First-principles data

Crystal & Space group & System & Theory & Remark & Result & experiment \\
\hline
bilayer with SrFI on top of PtSe$_{2}$ & - & - & HSE06 with r2SCAN's spin-orbit shift & - & calculated E$_{g}$(PtSe$_{2}$) 1.74 eV; calculated E$_{g}$(SrFI) 5.42 eV & - \\
cubic Cu$_{3}$VS$_{4}$ (100)/orthorhombic CdP$_{2}$ (100) heterointerface & - & - & r2SCAN+rVV10 with HSE06 band edges & - & barrier height for holes going from Cu$_{3}$VS$_{4}$ to CdP$_{2}$ -0.449 eV; barrier height for electrons going from CdP$_{2}$ to Cu$_{3}$VS$_{4}$ -0.564 eV & - \\
tetragonal cesium azide & - & - & r²SCAN & - & Fröhlich polaron constant α of conduction electrons 6.70; ⟨ħω_LO⟩ 23 meV & - \\
SnPbGe$_{4}$S$_{2}$Te$_{4}$ & Cm, #8 & - & PET-OMAD-S (machine-learned potential) & - & min. optical phonon freq. at Γ (imag. as negative) 42.05 cm^-1 & - \\
CaMg$_{2}$(SO$_{4}$)$_{3}$ & P6$_{3}$/m, #176 & n-type carriers & HSE06 + SOC & - & maximum power factor per unit relaxation time (PF/τ) at 300 K 3.2 ×10¹⁰ W/(m K² s); maximum power factor per unit relaxation time (PF/τ) at 600 K 8.7 ×10¹⁰ W/(m K² s); maximum power factor per unit relaxation time (PF/τ) at 900 K 14 ×10¹⁰ W/(m K² s) & - \\
MgZrIrCu & F$\bar{4}$3m, #216 & - & HISS & - & calculated band-gap energy 0.0 eV & - \\
Rb$_{4}$BrClF$_{2}$ & Imma, #74 & - & r2SCAN+rVV10 & - & hull distance 49 meV/atom; cohesive energy 3.46 eV atom⁻¹; density ρ 3.59 g/cc & - \\
BaTiSe3 & P63/mmc & +1% uniaxial strain along [0001] & rMS-RPBEl & - & atomic volume 27 Å3/atom & - \\
Ba2FeSbS5 & Pnma & - & r2SCAN+rVV10 & - & atomic volume 26 Å3/atom & volume 26.59 Å³/atom (293 K, diffraction) \\
FeAlBr$_{6}$ & Cm, #8 & - & r2SCAN+U+rVV10 & - & electron effective mass m* 13.00 m₀ & - \\
C4N5S3 & P-1 & - & r2SCAN+rVV10 & - & C45 1.4 GPa; C46 2.3 GPa; C56 1.3 GPa & - \\
Y2IrSi & Amm2 & - & r²SCAN & metallic, and in good metals electrons carry most of the heat & electronic thermal conductivity from the Wiedemann–Franz law at 300 K 11 W/m·K; K/G 3.11; longitudinal wave speed c$_{L}$ 4.33 km/s; v$_{t}$ 2.06 km/s; mean acoustic wave velocity 2.31 km/s; Debye temperature (Θ$_{D}$) 246 K; minimum lattice thermal conductivity κ$_{min}$ 0.60 W/m·K & - \\
LaPdIn$_{4}$Ga$_{2}$ & P4/mmm, #123 & - & r²SCAN & - & ΔE$_{f}$ -0.5 eV atom⁻¹ & - \\
NaCdZr$_{2}$F$_{11}$ & C2/m, #12 & - & r²SCAN & - & calculated smallest direct band-gap energy E$_{g}$,dir 6.80 eV & - \\
Y$_{2}$Co$_{2}$SnC & Immm, #71 & - & r²SCAN & - & average Y Bader charge 1.72 e; average Co Bader charge -0.67 e; average Sn Bader charge -0.65 e; average C Bader charge -1.45 e & - \\
alpha-aluminum oxide & - & Si–C defect pair (SiAl–CAl) & HSE06 & C_Al–Si_Al(-4) can rearrange into a lower defect; C_Al–Si_Al(-4) has rearranged away from the named sites; the host may rearrange around C_Al–Si_Al(-4); C_Al–Si_Al(-4) may not be converged; the host may rearrange around C_Al(-3); some electrons of Si_Al(-3) may be the host's own & binding energy (Fermi energy at the conduction band edge, positive = bound) 2.37 eV & - \\
C$_{3}$H$_{5}$N$_{3}$O$_{5}$Sr & Ima2, #46 & - & r2SCAN+rVV10 & - & ΔE$_{f}$ -1.1 eV atom⁻¹ & - \\
K$_{2}$ReH$_{9}$ (potassium nonahydridorhenate) & P$\bar{6}$2m, #189 & - & revPBE & - & ΔE$_{f}$ -0.2 eV atom⁻¹ & - \\
FrTbZnSe$_{3}$ & Cmcm, #63 & - & r2SCAN+rVV10 & - & energy offset between the first and second valence bands 0.05 eV & - \\
C12H17ClFNO & P21 & - & r2SCAN+rVV10 shifted to the HSE06 gap & - & photon energy hν at the 1 per micron onset of direct absorption 5.21 eV; calculated optical absorption onset relative to E$_{g}$ 0.01 eV; photon energy hν at the 10 per micron onset of direct absorption 5.21 eV; direct optical absorption coefficient α at λ = 589 nm 0.00 per μm; ideal solar cell efficiency for a 0.5 μm thick absorber with direct absorption only 0.0 % & - \\
SbAsTe$_{3}$ & C2/m, #12 & - & r2SCAN + SOC & - & SOC-corrected r2SCAN band gap 0.17 eV & - \\
InO (indium monoxide) & I4/mmm, #139 & (001) surface plane, terminated by In over 2 O & r²SCAN & - & surface energy σ 1.3 J m-2 & - \\
AgPdAsO$_{6}$ & P$\bar{3}$1c, #163 & - & r²SCAN & - & largest sphere-integrated spin magnetic moment 0.58 Bohr magnetons; average spin splitting within 1 eV below the valence band maximum 0.019 eV; splitting between spin-up and spin-down bands averaged over the bottom 1 eV of empty states 0.010 eV; total energy of the lowest non-AM ordering minus that of the lowest AM ordering 35 meV per magnetic atom & - \\
RuMo2Se4 & P-1 & Ru vacancy & r2SCAN with HSE06 band edges & further charges may be stable & (0/1-) acceptor level above the valence band 0.17 eV; (0/1-) acceptor level below the conduction band 0.74 eV; (1-/2-) double acceptor level above the valence band 0.79 eV; (1-/2-) double acceptor level below the conduction band 0.12 eV & - \\